Computed values

[r2SCAN+rVV10] AuTeBr8 [P-1]: shear modulus of elasticity = 5.7 GPa, tensile modulus = 14.8 GPa, Poisson's ratio = 0.30, D_calc = 4.92 g/cm3, bulk modulus under hydrostatic loading = 12.3 GPa, AU = 1.1
[MACE-MPA-0 (machine-learned potential)] Al4 Co3 Rh1 [Im3̄m, #229] (remark: without LO-TO splitting): highest optical phonon frequency at Γ = 372 cm⁻¹
[r2SCAN+U] CsMnCl₃·2H₂O [Pcca, #54]: constant-volume specific heat capacity at 298 K = 0.580 J/g·K
[r2SCAN0] chalcopyrite CuGaSe₂, at 1 GPa: calculated smallest direct gap = 2.311 eV; vs experimental value: CuGaSe2 (I-42d) at ambient pressure: band gap = 1.7 eV (experimental value quoted from Samanta)
[phonons at Γ and the response to a field (r2SCAN+rVV10)] Sn2TeSe [P21/c], temperature: 600, bands: hse06, carriers: electrons, doping: 19: AMSET input static dielectric constant ε0 = 35.0, effective polar optical phonon energy = 18 meV
[GGA-PBEsol] Ge1 In4 O14 Si3 [Pm, #6]: min. optical phonon freq. at Γ (imag. as negative) = 57.27 cm⁻¹, mean clamped-ion dielectric constant = 3.814, polarization-averaged long-wavelength refractive index = 1.953
[r²SCAN] In2 O5 Se1 Sr3 [P4/mmm, #123]: formation energy = -2.34 eV/atom
[r²SCAN] Ca1 O4 Sr1 [C2, #5]: cell volume per atom = 13.8 Å³ per atom
[HSE] inverse spinel MgIn₂O₄ [Imma, #74]: high-frequency dielectric constant ε∞ = 3.74, n = 1.93, birefringence Δn = 0.031, sub-gap reflectivity R = 0.101, electronic polarizability = 10.0 Å³ per formula unit
[r²SCAN] Pt3 Rh1 Sb4 Sr2 [P4̄m2, #115]: cell volume per atom = 23.1 Å³ per atom
[r2SCAN+U+rVV10] Br9 Cr2 K3 Na1 [P3̄m1, #164]: electron band mass = 0.59 m_0
[r2SCAN with spin–orbit coupling] As1 Ba2 Sb1 Sn1 [P2₁/m, #11] (remark: The undoped crystal's own electrons and holes change the coefficient by 10 μV/K or more up to 10¹⁹ per cm³ at 300 K, up to 10²⁰ at 600 K and up to 10²⁰ at 900 K, and the second set's often at heavier doping and lower temperature too. Those values, of which some even have their sign reversed, hang on the gap, and on giving electrons and holes the same relaxation time. r2SCAN usually makes a gap too narrow. HSE06 gives these bands a gap of 0.28 eV): 300 K intrinsic carrier concentration = 1.3e+18 cm⁻³, 600 K intrinsic carrier concentration = 9.3e+18 cm⁻³, 900 K intrinsic carrier concentration = 2.5e+19 cm⁻³
[HSE] Ag2 Cl4 Co1 [I4̄2m, #121]: calculated lowest direct bandgap = 3.73 eV
[a learned potential, quasi-harmonic to first order, on a structure that the potential relaxed and DFT didn't] LaTi4S8 [R-3m]: linear thermal expansion coefficient αc at 300 K calculated with a machine learning interatomic potential = 5.7 ppm/°C
[r²SCAN] Cu1 La2 O6 Sn1 [P2₁/m, #11]: per-axis rms displacement of La atoms from equilibrium at 298 K = 0.076 Å, per-axis rms displacement of Cu atoms from equilibrium at 298 K = 0.074 Å, per-axis rms displacement of Sn atoms from equilibrium at 298 K = 0.058 Å, per-axis rms displacement of O atoms from equilibrium at 298 K = 0.087 Å
[r²SCAN] Cu4 Rh3 [I4/mmm, #139], point defect Ag_{Rh} (next to 8 Cu and 4 Rh), 6.67% Ag: unit-cell edge length a = 2.691 Å, lattice parameter c = 24.41 Å, mean dopant-site bond length (CN = 12) = 2.662 Å, relative change in volume per atom = 0.653 %
[r²SCAN] TiNbGe [I4/mmm]: ωp = 4.21 eV, rms electron group velocity at EF = 4.61 ×10⁵ m/s, ρ0λ product = 13.4 ×10⁻¹⁶ Ω m², ωp,min = 3.65 eV, plasma frequency along the direction where it is highest = 4.46 eV, resistivity–mean free path product along the best axis = 12.3 ×10⁻¹⁶ Ω m²
[r²SCAN] A-type Y₂O₃: Y-site Vzz = 8.08 ×10²¹ V/m², asymmetry parameter of the electric field gradient at Y = 0.00
[GGA-PBEsol] La1 Te1 [P6̄m2, #187]: largest atomic magnetic moment = 0.19 Bohr magnetons, magnetization = 0.09 T, spin polarization ratio at the Fermi energy (absolute value) = 36 %, magnetic energy difference ΔE = E_other − EFM (lowest-energy other order) = 6 meV per magnetic atom
[r2SCAN+rVV10] Hf1 S6 Te2 [C2/m, #12]: formation energy = -0.54 eV/atom
[DD-RSH-CAM] magnesite (MgCO₃), point defect Sc_{Mg}: ε(+/0) − Ev = 7.69 eV, donor ionization energy (+/0) = 2.46 eV, acceptor ionization energy (0/−) = 8.11 eV, Ec − ε(0/−) = 2.03 eV, ε(−/2−) − Ev = 8.97 eV, Ec − ε(−/2−) = 1.18 eV
[r2SCAN with HSE06 band edges] Cd3 Mg1 O4 [Pmmm, #47], point defect V_{O}, site 1e at 0 0.5 0, in the growth that favours it most (remark: further charges may be stable): formation energy E_f of the defect with charge +2 for a Fermi level at the top of the valence band = -2.34 eV, formation energy E_f of the defect with charge +1 for a Fermi level at the top of the valence band = -1.06 eV, formation energy E_f of the defect with charge 0 for a Fermi level at the top of the valence band = 0.22 eV
[r²SCAN] Ca1 Mg1 Ni1 [Pnma, #62]: Im ε_inter at ħω = 0.5 eV = 65, Im ε_inter at ħω = 0.75 eV = 46, Im ε_inter at ħω = 1 eV = 37, Im ε_inter at ħω = 1.25 eV = 28, Im ε_inter at ħω = 1.5 eV = 25, Im ε_inter at ħω = 2 eV = 18
[r2SCAN with spin–orbit coupling] CuScW2O8 [P-1] (remark: The undoped crystal's own electrons and holes change the coefficient by 10 μV/K or more up to 10¹⁹ per cm³ at 900 K, and the second set's often at heavier doping and lower temperature too. Those values, of which some even have their sign reversed, hang on the gap, and on giving electrons and holes the same relaxation time. r2SCAN usually makes a gap too narrow. HSE06 gives these bands a gap of 2.08 eV): electrical conductivity per relaxation time σ/τ of the undoped material at 600 K = 0.00029 ×10¹⁸ per Ω m s, electrical conductivity per relaxation time σ/τ of the undoped material at 900 K = 0.015 ×10¹⁸ per Ω m s